## potassium barium oxide (K2Ba2O3) (No. 12)
DFT-HSE06 results
computed VBM–CBM gap: 2.26 eV

## silver disilicate (Ag6Si2O7) (No. 13)
DFT-r2SCAN results
NN Si–O separation: 1.62 Å
NN Ag–O separation: 2.18 Å

## europium disilicide (EuSi2) (No. 141)
DFT-PBEsol results
mass per unit volume: 5.885 g/cc
mean NN distance: 2.559 Å
cell length a: 4.140 Å
c lattice constant: 13.71 Å
average distance from the Eu site to its 12 nearest neighbors: 3.123 Å
experiment: density = 5.5 g/cm³ (tetragonal, theoretical density), a = 4.29 Å

## strontium tin selenide (SrSnSe2) (No. 8)
DFT-PBEsol results
remark: doubtful: the gap is so narrow that the bands may be inverted
average electron effective mass: 0.14 m0

## monoclinic Nb2O5(111)/monoclinic Ta2O5(111), coincidence cell 2
r2SCAN+rVV10 with HSE06 band edges results
valence band step from Ta2O5 to Nb2O5: -0.169 eV
conduction band step from Ta2O5 to Nb2O5: -0.749 eV

## potassium lead bismuth selenide (KPbBiSe3) (No. 11)
r2SCAN+rVV10 results
bismuth electric field gradient (V_zz): -1.85 ×10²¹ V/m²
(V_xx − V_yy)/V_zz at the Bi site: 0.98
magnitude of the Bi quadrupole coupling constant: 18.9 MHz
Bi NQR frequency ν_NQR (highest line): 2.89 MHz

## silicon ditelluride (SiTe2) (No. 146)
DD-RSH-CAM with spin-orbit coupling results
computed excess of the smallest direct bandgap over the fundamental bandgap at the DD-RSH-CAM level: 0.19 eV

## Zr-Nb-Mn compound ZrNbMn (No. 107)
DFT-r2SCAN results
average volume per atom: 18.6 Å³ per atom

## C17H13N3O6 (No. 2)
r2SCAN+rVV10 results
ΔE_f: -0.07 eV per atom

## Ti2SnO6 (P42/mnm)
DD-RSH-CAM with spin-orbit coupling results
computed VBM–CBM gap: 4.22 eV

## GaAl4N2P3 (No. 119)
DFT-HSE06 results
lowest zone-centre optic mode frequency (negative when imaginary): 95.97 1/cm

## Sr2Cu2ZnO2S2 (No. 139)
LDA+U results
average volume per atom: 14.4 Å³ per atom

## Rh-Pd compound RhPd5 (No. 123)
DFT-r2SCAN results
logarithmic derivative of the magnetic moment with respect to volume: 1.08
bulk modulus B: 189 GPa

## InAl4AsPSb3 (No. 8)
DFT-r2SCAN results
average volume per atom: 27.0 Å³ per atom

## cerium palladium germanide (CePd2Ge2) (No. 139)
DFT-r2SCAN results
largest spin magnetic moment in an atom-centered sphere: 0.96 μ_B
experiment: ordered moment = 0.85 μB (ThCr2Si2-type tetragonal, powder, for Ce, 1.8 K, neutron diffraction)

## strontium silver gallium germanide (SrAgGaGe2) (No. 119)
DFT-PBEsol results
lowest zone-centre optic mode frequency (negative when imaginary): -53.08 1/cm